Simulation summary

We ran strained cells' stresses (r2SCAN+rVV10) on Ca5Bi6O8Cl12 (space group Immm) and found that its P-wave modulus (AMSET input) is 78 GPa. We ran r2SCAN on FeB4 (space group Pnnm) and found that its G-modulus is 207 GPa and its elastic modulus is 499 GPa. When Ca2MnAlO5 (space group Ima2) is calculated with r2SCAN+U, the volume-normalised absorption cross-section of a small spherical particle in water over 400–700 nm is 7.1 μm²/μm³ and the volume-normalised absorption cross-section of a small spherical particle in water over 700–1350 nm is 3.9 μm²/μm³. When YRuRh2Ga4 (space group R-3m) is calculated with r2SCAN, the plasma frequency is 3.90 eV, the rms Fermi velocity ⟨v_F²⟩^(1/2) is 5.44 ×10⁵ m/s, the ρλ is 18.2 ×10⁻¹⁶ Ω m², the minimum plasma energy ħω_p is 1.93 eV, the maximum plasma energy ħω_p is 4.58 eV and the resistivity × MFP along the best axis is 13.2 ×10⁻¹⁶ Ω m². We ran r2SCAN on SrRuIrGe2 (space group I-4m2) and found that its optical dielectric constant (real part, 633 nm) is 4.5 and its dielectric loss factor ε″ at 633 nm wavelength is 15. When InGa2N3 (space group Pmn21) is calculated with PBEsol, the V/N is 12.6 A^3/atom. When TaRuPtCu (space group F-43m) is calculated with r2SCAN, the Bader volume averaged over Ta sites is 12.2 Å³, the Bader volume averaged over Ru sites is 16.3 Å³, the Bader volume averaged over Pt sites is 18.9 Å³ and the Bader volume averaged over Cu sites is 10.8 Å³. We ran r2SCAN+rVV10 and r2SCAN on KSmTe2 (space group R-3m) and found that its mean polar LO phonon energy is 20 meV. When Tl3AlCr2Se6 (space group C2/m) is calculated with r2SCAN, the magnitude of ms(Cr) with SOC is 2.99 μB and the total spin mag. moment incl. SO coupling is 6.01 μB per formula unit. When Fr2TlAlCl6 (space group Fm-3m) is calculated with r2SCAN+rVV10, the splitting of the top two valence bands is 0.46 eV. When Ni2CuSn (space group Pmmn) is calculated with r2SCAN, the DOS at EF is 0.51 per eV per atom. We ran PBEsol on Ga4PAsSb2 (space group I-4) and found that its V/N is 24.7 A^3/atom. When α-CsCl is calculated with r2SCAN, the computed direct gap Eg^dir is 5.91 eV. In the lab, it shows a band gap of 8.3 eV. We ran HSE06 on C29H29NO8S2 (space group P1) and found that its computed direct gap Eg^dir is 4.89 eV and its computed fundamental gap including spin–orbit effects is 4.89 eV. When Ba2CoIn (space group R3m) is calculated with PBEsol, the lowest optical-branch frequency at the BZ center (negative for an imaginary mode) is 44.48 cm⁻¹. When electron self-trapping in Ag3SbSe4 (space group Pmn21) is calculated with r2SCAN+rVV10 (remark: no self-trapped carrier was found), the polaron binding energy is 0.00 eV. When WGe2 (space group I4/mmm) is calculated with r2SCAN, the electrical resistivity along the a axis at room temperature is 33 uOhm cm and the resistivity ρc at room temperature is 20 uOhm cm. We ran r2SCAN on NbMoS3 (space group P21/m) and found that its Bader volume averaged over Nb sites is 13.2 Å³, its Bader volume averaged over Mo sites is 12.9 Å³ and its Bader volume averaged over S sites is 20.3 Å³. We ran r2SCAN on TiTa4Fe5 (space group P4/mmm) and found that its incompressibility is 191 GPa. We ran r2SCAN on the (2 0 -1) Zr5Mo surface (space group C2/m) (outermost layer Zr, subsurface Mo) and found that its vacuum work function is 4.00 eV. We ran r2SCAN on the (0 0 1) Sc2IrPt surface (space group P4/mmm) (outermost layer Sc, subsurface Ir) and found that its vacuum work function is 3.81 eV. When C_{O} in a-La40O60 (average over sites) is calculated with HSE06 (remark: this method missed its lab check; a learned potential made the glass), the unrelaxed charge transition level from E_VBM, +2 → +1 in the +2 geometry is 4.13 eV, the energy separation from the vertical +2 → +1 level up to the conduction band edge is 0.64 eV, the unrelaxed charge transition level from E_VBM, +1 → +2 in the +1 geometry is 1.98 eV, the energy separation from the vertical +1 → +2 level up to the conduction band edge is 2.79 eV, the unrelaxed charge transition level from E_VBM, +1 → 0 in the +1 geometry is 4.52 eV and the energy separation from the vertical +1 → 0 level up to the conduction band edge is 0.26 eV. When the (100) surface of Cr8N (space group P42/mnm) (8.2 Å film) is calculated with HSE12, the computed bandgap is 0.00 eV. When ThCr2Si2-type TlCo2Se2 is calculated with r2SCAN, the in-plane (ab) hole effective mass is 1.0 m0 and the c-axis hole effective mass is 3.6 m0. We ran HSE06 on MnRh2TeO8 (space group P2/m) and found that its computed single-spin-channel band gap is 1.40 eV. We ran r2SCAN on Cs3B6H12S4Br (space group P63mc) and found that its electric field gradient (EFG) Vzz at cesium nuclei is 3.28 ×10²¹ V/m², its Cs quadrupolar asymmetry parameter ηQ is 0.77, its Cs quadrupolar coupling magnitude is 0.272 MHz, its position of the highest-frequency peak in the cesium NQR spectrum is 0.055 MHz, its electric field gradient (EFG) Vzz at bromine nuclei is -0.46 ×10²¹ V/m² and its Br quadrupolar asymmetry parameter ηQ is 0.00. When Tl2Bi2NpS6 (space group C2/m) is calculated with r2SCAN+rVV10, the hole mass along an axis tilted 18° from [10−1] is 0.99 m0, the mh* along b is 1.5 m0 and the hole mass along an axis tilted 12° from [101] is 5.9 m0. When Sc4GaSiO (space group Cmcm) is calculated with r2SCAN, the occupation n_3p per Si atom is 3.4, the silicon 3p band centre (filled states only, Fermi level at zero) is -2.45 eV, the occupation n_2p per O atom is 4.9 and the oxygen 2p band centre (filled states only, Fermi level at zero) is -6.92 eV. We ran r2SCAN on BaSr2In4 (space group Immm) and found that its stiffness matrix element C11 is 27.2 GPa, its stiffness matrix element C12 is 21.2 GPa, its stiffness matrix element C13 is 20.9 GPa, its stiffness matrix element C22 is 74.1 GPa, its stiffness matrix element C23 is 16.9 GPa and its stiffness matrix element C33 is 68.1 GPa. When AgAl5 (space group Pmmm) is calculated with r2SCAN, the optical dielectric constant (real part, 633 nm) is -36 and the dielectric loss factor ε″ at 633 nm wavelength is 28. When Cu3ZrSe4 (space group Amm2) is calculated with r2SCAN, the ρλ along the worst axis is 27.6 ×10⁻¹⁶ Ω m². When RbCuCl2 (space group R-3m) is calculated with r2SCAN+rVV10, the splitting of the top two valence bands is 0.00 eV.